First-principles data

[r2SCAN+rVV10] Cs2PuI2Cl2 (I4/mmm): theoretical Eg^SOC = 0.00 eV
[MACE-MPA-0 (machine-learned potential)] Ca1 O4 Ru1 (I4₁/a, no. 88), +1% biaxial strain in the (001) plane: E_strain = 0.984 meV atom⁻¹, average in-plane normal stress (+ tensile, − compressive) = 1.139 GPa
[PET-OMAD-S (machine-learned potential)] Au1 Ca1 Zn1 (Pnma, no. 62): formation energy per atom = -0.61 eV atom⁻¹
[HSEsol] I3 Pb1 Tl1 (Cmcm, no. 63): cell length a = 4.589 angstrom, unit-cell edge length b = 14.992 angstrom, cell length c = 11.674 angstrom; vs experimental value: a = 4.625, b = 14.885, c = 11.857 Å (diffraction, on the paper's own axes)
[r2SCAN+SOC] (110)-oriented Mo3 Ta1 surface (Fm3̄m, no. 225), 13.4 Å film (remark: doubtful): DOS near EF (about ±0.2 eV) = 0.621 states/eV per atom
[r2SCAN + SOC] As4 Cd1 Mg1 Si2 (I4̄, no. 82): σ/τ at zero doping and T = 900 K = 0.00049 ×10¹⁸ per Ω m s
[r²SCAN] Ce5Sn3 (P63/mcm): Sn atomic magnetic moment μ(Sn) = -0.10 Bohr magnetons
[r2SCAN+rVV10] rhombohedral NaHF₂(011̄2)/orthorhombic ZrO₂(100) stack: work of separation W_sep = 0.717 J/m2, minimum distance across the interface d_min = 2.21 angstrom, potential step due to the interface dipole = -2.59 eV
[r²SCAN] B2CTe (I-42d): conduction-band effective mass = 0.26 m₀
[PBEsol+DMFT] F5 Ni1 (C2/c, no. 15): largest long-lived d-shell local moment in the paramagnetic state = 0.913 Bohr magnetons, instantaneous d-shell moment (maximum over sites) = 1.535 Bohr magnetons, mass enhancement factor = 4.766
[r²SCAN] C3 Nb2 Zr1 (Immm, no. 71): first-neighbor distance r(Nb–C) = 2.25 angstrom, first-neighbor distance r(Zr–C) = 2.28 angstrom
[GGA-PBEsol] Mg1 Pb2 Se1 Te2 (I4/mmm, no. 139): conduction-band effective mass = 0.18 m₀
[r²SCAN] Mn2 Pt5 Rh1 (Pbam, no. 55): principal component of the electric field gradient at the manganese site = 0.06 ×10²¹ V/m², modulus of the manganese nuclear quadrupole coupling e²Qq/h = 0.514 MHz, highest nuclear quadrupole resonance frequency of manganese = 0.140 MHz
[r²SCAN] Ba3 Ge16 Rh4 (I4/mmm, no. 139): bulk resistivity times mean free path along the axis where the product is largest = 33.3 ×10⁻¹⁶ Ω m²
[r²SCAN] Ni2GeSe (Pmma), (111) surface (remark: on (111), next to Ni): ΔE‡_diss from H₂(g) (r²SCAN) = 0.28 eV, r²SCAN transition state energy for dissociative chemisorption of H₂ = 0.28 eV
[r²SCAN] Co1 Hf1 Mg1 Ni1 (F4̄3m, no. 216): ⟨q_Bader⟩(Mg) = 1.57 e, ⟨q_Bader⟩(Hf) = 1.33 e, ⟨q_Bader⟩(Co) = -1.33 e, ⟨q_Bader⟩(Ni) = -1.57 e
[vdW-DF-C09] Hf1 O4 Zr1 (I4̄m2, no. 119), -1.5% biaxial strain in the (001) plane: cell volume per atom = 14.0 A^3/atom
[r2SCAN+rVV10 shifted to the HSE06 gap] Bi2 Ca2 Se1 Sr2 (I4/mmm, no. 139): refractive index for 589 nm light polarised normal to the c axis = 3.74, c-axis refractive index at 589 nm = 3.87
[r2SCAN with HSE06 band edges] zinc-blende GaAs (F-43m), Cu on Ga's site (remark: further charges may be stable): (0/-) CTL above the VBM = 0.20 eV, (0/-) CTL below the CBM = 1.15 eV, (-/2-) CTL above the VBM = 0.56 eV, (-/2-) CTL below the CBM = 0.80 eV; vs experimental value: GaAs (F-43m): defect level above the valence band = 240 meV, or 0.24 eV (for Cu, acceptor, one of three levels), defect level above the valence band = 0.44 eV (for Cu, second acceptor level, Cu2-, substitutional), defect level above the valence band = 0.45 eV (for Cu, second acceptor level, Ga site); GaAs (zincblende, F-43m): defect level above the valence band = 0.14 eV (for Cu, acceptor)
[a dielectric-dependent hybrid + SOC] junction between Ca₀.₅Pb₀.₅Zr₀.₅Sn₀.₅O₃ and Ba₀.₅Pb₀.₅TiO₃, pseudomorphic on NdScO₃(001) (remark: this method failed a lab check: barrier for electrons): conduction band offset of Ba₀.₅Pb₀.₅TiO₃ with respect to Ca₀.₅Pb₀.₅Zr₀.₅Sn₀.₅O₃ = -1.934 eV
[r²SCAN] Np1 O6 Pa1 V1 (P3̄1c, no. 163), neptunium-237 Mössbauer spectra: Np isomer shift relative to NpAl₂ = -5 mm/s
[r²SCAN] Fe3 Ir1 Si4 (R3, no. 146): modulus of rigidity (G) = 111 GPa, elastic modulus (E) = 281 GPa
[r2SCAN+rVV10] Br3 Pr1 (P6₃/m, no. 176): elastic constant C11 = 48.7 GPa, elastic constant C12 = 18.7 GPa, elastic constant C13 = 33.6 GPa, elastic constant C33 = 62.9 GPa, elastic constant C44 = 29.3 GPa
[r2SCAN+rVV10] Ba2SrSn2As4 (C2/m): principal component of the electric field gradient at the barium site = 4.93 ×10²¹ V/m², EFG asymmetry (Ba) = 0.40, modulus of the barium nuclear quadrupole coupling e²Qq/h = 28.1 MHz, highest nuclear quadrupole resonance frequency of barium = 14.4 MHz, principal component of the electric field gradient at the strontium site = -1.89 ×10²¹ V/m², EFG asymmetry (Sr) = 0.53